* Zn3SCl4 [I-4m2]: the Bethe-Salpeter equation (on r2SCAN's bands) lowest singlet exciton binding energy from the Bethe–Salpeter equation 0.462 eV, energy of the first bright exciton relative to the lowest singlet exciton 0.000 meV, total oscillator strength of the lowest bright exciton 1.70 per nm³, first bright exciton's oscillator strength in its most strongly absorbed polarisation 2.5 per nm³
* AlB2-type ScB2 [P6/mmm], -0.8% biaxial strain in the (10-10) plane: PBEsol lattice parameter c 3.455 Å, D_calc 3.803 g cm⁻³, mean nearest-neighbour distance 2.027 Å, minimum first-shell distance around B 1.795 Å, longest center-to-vertex distance in the B coordination polyhedron 1.809 Å, lattice strain Δd/d0 of the (101̄0) planes 0.195 %; vs observed: unstrained ScB2 (AlB2 type, P6/mmm): a = 3.146, c = 3.517 Å, density 3.665 g/cm³ (calculated from lattice constants, X-ray)
* YTlSe₂ [No. 166]: PBEsol (remark: without LO-TO splitting) highest optical phonon frequency at Γ 197 cm^-1
* CsSnBr3 [P4/mbm]: r2SCAN+rVV10 formation energy from the elements -1.35 eV/atom
* KNpO₄ [No. 107]: r²SCAN atomic volume 19.7 Å³ per atom
* SnCl₂ [No. 176]: HSE06 calculated E_gap 3.65 eV; vs observed: SnCl2 (Pnma): band gap 3.9 eV
* orthorhombic LuFeO₃ [No. 62]: r²SCAN maximum local magnetic moment 3.80 Bohr magnetons, net magnetization 0.00 T, lowest energy among non-FM spin configurations, referenced to FM -270 meV per magnetic atom; vs observed: saturation magnetisation 0.0119 T (orthoferrite, weak net moment); LuFeO3 (P63cm): ordered moment 2.84 μB (for Fe, 6 K, neutron diffraction)
* AgPS₃ [No. 12]: HSE06+D3 calculated minimum vertical gap between the valence and conduction bands 2.68 eV, D_calc 3.88 g cm⁻³, E_hull (compound itself excluded from the hull) -8 meV atom⁻¹
* Nb2MoSn [P42/mmc]: r2SCAN, for the best-conducting or the mean polarisation lowest plasmon energy (best-conducting or mean polarization) 20.27 eV
* LiF [Fm-3m]: PBE compression modulus 67 GPa; vs observed: bulk modulus 66.51 GPa (298 K, isothermal)
* rock-salt NpO [No. 225]: r²SCAN atomic volume 14.7 Å³ per atom
* zinc-blende BeSe, +0.75% uniaxial strain along [111]: GFN1-xTB (tight binding) atomic volume 17.1 Å³ per atom
* La₂CrO₅ [No. 62]: r2SCAN+U formation energy from the elements -3.21 eV/atom
* Cs₂PdCl₆ [No. 225]: r2SCAN+rVV10 atomic volume 28.8 Å³ per atom
* BaYNi₄P₄ [No. 123]: r²SCAN formation energy from the elements -0.98 eV/atom
* D022 NbAl₃ [No. 139]: PBE atomic volume 16.0 Å³ per atom